First-principles data

NbW3(PO4)6 (P1) | DFT-HSE06 | theoretical Eg (direct): 0.52 eV
BaPdGa (C2/m) | DFT-r2SCAN | unscreened Drude plasma energy: 3.48 eV | smallest principal value of unscreened ħω_p: 2.21 eV | first (lowest) plasmon energy: 8.99 eV | −Re(ε)/Im(ε) at a wavelength of 633 nm: 0.79 | absorptance averaged over the solar spectrum in the opaque limit: 41 % | VLT (10 nm film): 44 %
LuLa2Si2 (P4/mbm, tetragonal) | DFT-r2SCAN | optical absorption per unit volume of a small spherical particle in water between 400 and 700 nm: 16 μm²/μm³ | optical absorption per unit volume of a small spherical particle in water between 700 and 1350 nm: 4.8 μm²/μm³
BiSn2Au (R-3m, rhombohedral) | BLYP | V/N: 31.9 Å³/atom
HfZrGa (Fmmm), at 300 K | DFT-r2SCAN | median mean free path (MFP) of heat-conducting phonons: 28 nm | median heat-carrier speed: 2.2 km/s | median phonon scattering time for heat-carrying modes: 13 ps
VTc(100) on Ge(100) | r2SCAN+rVV10 (remark: this method failed a lab check: work of separation) | interface separation energy: 3.96 J/m^2
D022 Ni3Ta (I4/mmm, tetragonal) | DFT-r2SCAN | Δa/a (%) per 1% ΔV/V: 0.33 | percentage lattice strain Δc/c at 1% volume dilatation: 0.34
RhBr2Cl (Fddd, orthorhombic) | r2SCAN+rVV10 shifted to the HSE06 gap | refractive index for 589 nm light polarised parallel to the a-axis: 2.49 | nb(589 nm): 2.72 | n (E ∥ c, λ = 589 nm): 2.69
Sc3InO2 (Pmmn) | DFT-r2SCAN | shear modulus of elasticity: 30.9 GPa | E: 82.1 GPa | Poisson's ratio σ: 0.33 | ρ: 4.34 g/cm3 | bulk modulus: 76.0 GPa | universal anisotropy factor AU: 2.4
double perovskite YSr2SbO6 (010), slab thickness = 5.9 Å | DFT-r2SCAN | conduction band minimum below the vacuum level: 2.26 eV
Rb3Sb2Br9 (P-3m1, trigonal), electrons in the conduction band | HSE06 + spin-orbit coupling | thermoelectric power (TEP) at 600 K with doping of 1e+18 per cubic centimetre: -634 μV/K | thermoelectric power (TEP) at 600 K with doping of 1e+19 per cubic centimetre: -436 μV/K | thermoelectric power (TEP) at 600 K with doping of 1e+20 per cubic centimetre: -239 μV/K | thermoelectric power (TEP) at 600 K with doping of 1e+21 per cubic centimetre: -58 μV/K
TiRuTe (F-43m), 99Ru Mössbauer spectrum | DFT-r2SCAN | Ru isomer shift δ (vs. Ru metal): -0.42 mm/s | quadrupole coupling eQV_zz at the Ru site: 0.00 mm/s
C4N5S3 (P-1), +2% uniaxial strain along [010] | DFT (LDA) | theoretical energy gap: 0.00 eV
AlKSiO4 (I-4, tetragonal) | r2SCAN+D3(BJ)-ATM | V/N: 15.2 Å³/atom [observed: AlKSiO4 (P63): volume = 14.35 Å³/atom (diffraction)]
Ir6FeMg (P4/mmm, tetragonal) | DFT-r2SCAN | largest sphere-integrated spin magnetisation: 3.21 Bohr magnetons
MnHfP (Pnma, orthorhombic) | DFT-r2SCAN | 5d-projected electron count per Hf site in the occupied bands: 3.3 | occupied Hf 5d band center relative to the Fermi level: -3.25 eV | 3d-projected electron count per Mn site in the occupied bands: 5.9 | occupied Mn 3d band center relative to the Fermi level: -2.30 eV | 3p-projected electron count per P site in the occupied bands: 3.7 | occupied P 3p band center relative to the Fermi level: -5.19 eV
NbMg14Sb (Amm2, orthorhombic) | DFT-r2SCAN | electric field gradient Vzz at Nb: 5.81 ×10²¹ V/m² | Nb-site field-gradient asymmetry parameter: 0.08 | magnitude of e²qQ/h at the Nb site: 45.0 MHz | highest-frequency Nb NQR line: 7.49 MHz | electric field gradient Vzz at Sb: 9.40 ×10²¹ V/m² | Sb-site field-gradient asymmetry parameter: 0.25
In2Au2La (P4/nmm, tetragonal) | DFT-r2SCAN | unscreened Drude plasma energy: 4.88 eV | smallest principal value of unscreened ħω_p: 4.44 eV | first (lowest) plasmon energy: 10.41 eV | −Re(ε)/Im(ε) at a wavelength of 633 nm: 0.53 | absorptance averaged over the solar spectrum in the opaque limit: 39 % | VLT (10 nm film): 36 %
Ba2Pt6SnB (R-3m) | DFT-r2SCAN | 5p-projected electron count per Sn site in the occupied bands: 3.0 | occupied Sn 5p band center relative to the Fermi level: -3.67 eV | 2p-projected electron count per B site in the occupied bands: 2.8 | occupied B 2p band center relative to the Fermi level: -4.71 eV
CrLuB4 (Pbam, orthorhombic) | DFT-r2SCAN | mean atoms-in-molecules (AIM) charge on Lu: 1.74 e | mean atoms-in-molecules (AIM) charge on Cr: 0.89 e | mean atoms-in-molecules (AIM) charge on B: -0.66 e
CuCo4GaS8 (F-43m) | DFT-r2SCAN | formation energy per atom: -0.60 eV atom⁻¹
Fe22Zn7O40 (P1, triclinic) | r2SCAN+U | ρ: 5.16 g/cm3 | E_compound − E_competing phases: 20 meV/atom
AlHfIr2 (I4/mmm, tetragonal) | PBEsol + spin-orbit coupling | electron–phonon mass-enhancement parameter λ: 0.24 | partial λ of the lowest three phonon branches relative to λ_tot: 65 % | critical temperature for superconductivity: 0.00 K | superconducting critical temperature Tc (anisotropic calculation): 0.00 K | electronic heat capacity coefficient renormalised by electron-phonon coupling: 2.4 mJ/(K² mol of formula units) | spin-summed density of states at the Fermi energy: 0.21 per eV per atom
Rh5Ga2As (Pbam) | DFT-r2SCAN | optical absorption per unit volume of a small spherical particle in water between 400 and 700 nm: 14 μm²/μm³ | optical absorption per unit volume of a small spherical particle in water between 700 and 1350 nm: 3.9 μm²/μm³